According to GGA-PBEsol, Sc4BAs2 [I4/mmm] (fixed Sc4BSb2 cell) has a density of states within about 0.2 eV of the Fermi energy of 0.726 states/eV per atom.

According to WC, V2CoNiSi2 [P-4m2] ((001) in-plane biaxial strain of +1%) has a density of states within about 0.2 eV of the Fermi energy of 1.092 states/eV per atom and a maximum local spin moment of 0.169 μB.

At the LAK level, La5Te [P4/mmm] shows a density of states within about 0.2 eV of the Fermi energy of 1.104 states/eV per atom.

At the MS2 level, ZrNiCuAl [F-43m] shows a density of states within about 0.2 eV of the Fermi energy of 0.439 states/eV per atom and a Fermi velocity averaged over the Fermi surface of 3.818 10⁵ m/s.

According to r²SCAN, MnFe3Pt3Ni [Pmm2] (remark: doubtful: the average over energy may be far from the value at the Fermi level itself, and can even change the other way) has a density of states within about 0.2 eV of the Fermi energy of 0.558 states/eV per atom.

According to HSE12s, the (0001) surface of TiPt2Al4 [R-3m] (d_slab = 13.8 Å) has a density of states within about 0.2 eV of the Fermi energy of 0.179 states/eV per atom, a spin polarisation in the vicinity of the Fermi level of -12.36 % and a maximum local spin moment of 0.834 μB.

According to r²SCAN, CoCuPt8 [Cmmm] has a density of states within about 0.2 eV of the Fermi energy of 1.159 states/eV per atom, a spin polarisation in the vicinity of the Fermi level of -20.11 % and a maximum local spin moment of 2.290 μB.

At the HSE level, the (110) surface of ScTa4Fe5 [P4/mmm] (d_slab = 8.6 Å) shows a density of states within about 0.2 eV of the Fermi energy of 0.462 states/eV per atom, a spin polarisation in the vicinity of the Fermi level of 9.18 % and a maximum local spin moment of 2.442 μB.

At the GGA-PBEsol level, D019 Fe3Ge [P63/mmc] shows a density of states within about 0.2 eV of the Fermi energy of 0.718 states/eV per atom, a spin polarisation in the vicinity of the Fermi level of -27.57 % and a maximum local spin moment of 2.064 μB. Experiment gives Fe3Ge (P63/mmc) an ordered moment of 2 μB (hexagonal kagome, Mn3Sn type, for Fe).

At the r²SCAN+rVV10 level, an ultrathin sheet of Ni3GeTe2 shows a density of states within about 0.2 eV of the Fermi energy of 0.540 states/eV per atom.

According to HSE, LaAg6Si2 [P4/mmm] has a density of states within about 0.2 eV of the Fermi energy of 0.348 states/eV per atom.

At the r²SCAN level, KSrHf2O6 [P4/mmm] (fixed KSrNb2O6 cell) shows a density of states within about 0.2 eV of the Fermi energy of 0.643 states/eV per atom.

According to r²SCAN, NbRh2Zn [Fm-3m] has a density of states within about 0.2 eV of the Fermi energy of 0.732 states/eV per atom and a Fermi velocity averaged over the Fermi surface of 2.895 10⁵ m/s.

According to GGA-PBEsol, NiCu [R-3m] has a density of states within about 0.2 eV of the Fermi energy of 1.107 states/eV per atom, a Fermi velocity averaged over the Fermi surface of 2.699 10⁵ m/s, a spin polarisation in the vicinity of the Fermi level of -59.10 % and a maximum local spin moment of 0.415 μB.

According to r²SCAN, La4SnSe3 [I4/mmm] has a density of states within about 0.2 eV of the Fermi energy of 0.427 states/eV per atom.

According to r²SCAN, the (100) surface of Mg2LaSnGe [I4mm] (11.0 Å film) (remark: doubtful) has a density of states within about 0.2 eV of the Fermi energy of 0.501 states/eV per atom.